Simulation summary

With PET-OMAD-S (machine-learned potential), we obtain for NbIr3 in Pm-3m a lowest optical phonon frequency at Γ (imaginary shown as negative) of 136.0 cm^-1, a direction-averaged CLTE at 300 K of 6.015 10⁻⁶/K, a mode-averaged Grüneisen parameter at T = 300 K of 2.034, a constant-pressure heat capacity (Cp) at 300 K of 96.24 J/(mol K) and a standard entropy at 298.15 K of 135.32 J/(mol K).
Calculations on CsCl-type nickel monoaluminide (NiAl) (at p = 5 GPa) with PET-OMAD-S (machine-learned potential) yield a direction-averaged CLTE at 300 K of 12.36 10⁻⁶/K, a mode-averaged Grüneisen parameter at T = 300 K of 2.056, a constant-pressure heat capacity (Cp) at 300 K of 45.16 J/(mol K) and a standard entropy at 298.15 K of 50.14 J/(mol K). When NiAl (Pm-3m) at ambient pressure is measured, the linear thermal expansion coefficient is 14.5 10⁻⁶/K (mean up to 600 C) and the heat capacity is 45.9 J/(mol K) (300 K). When NiAl (cubic, Pm-3m) at ambient pressure is measured, the standard entropy is 54.1 J/(mol K) (298 K).
Calculations on HfSiC2 in P3m1 with DFT (PBEsol) yield a standard entropy at 298.15 K of 68.48 J/(mol K).
Calculations on orthorhombic Co4ScSi4Zr in #65 with PET-OMAD-S (machine-learned potential) yield a direction-averaged CLTE at 300 K of 8.056 10⁻⁶/K, a mode-averaged Grüneisen parameter at T = 300 K of 1.565, a constant-pressure heat capacity (Cp) at 300 K of 214.1 J/(mol K) and a standard entropy at 298.15 K of 219.4 J/(mol K).
With a learned potential, harmonic, on a structure that the potential relaxed and DFT didn't, we obtain for monoclinic Mo2Nb2O11 in #12 an edge ratio ν_high/ν_low of the lowest-lying vibrational band gap predicted by an ML potential (1 for a gapless spectrum) of 1, a zero-point energy from a machine-learned potential of 75.4 meV per atom and a S_vib (298 K, MLIP) of 276 J/(mol K).
Calculations on NaCl-type strontium monotelluride (SrTe) with DFT (PBEsol) yield a direction-averaged CLTE at 300 K of 15.21 10⁻⁶/K, a mode-averaged Grüneisen parameter at T = 300 K of 1.451, a constant-pressure heat capacity (Cp) at 300 K of 49.90 J/(mol K) and a standard entropy at 298.15 K of 91.56 J/(mol K).
With PBEsol, quasi-harmonic to first order, at constant pressure, we obtain for tetragonal Sb3SnZr2 in #115 an isobaric heat capacity Cp at 300 K (PBEsol) of 148.2 J/(mol K).
With harmonic phonons (r2SCAN+U, with PBE+U's Born charges), we obtain for 2H-copper(I) ferrite (CuFeO2) a mean phonon wavenumber at the r²SCAN+U level of 330 cm^-1, a phonon ω_max (r2SCAN+U) of 728 cm^-1, a r2SCAN+U ZPE of 61.3 meV per atom and a phonon heat capacity at 298 K in the harmonic approximation (r2SCAN+U) of 78.8 J/(mol K). In the lab, CuFeO2 (R-3m) shows a heat capacity of 19.13 cal/(mol K) (298 K).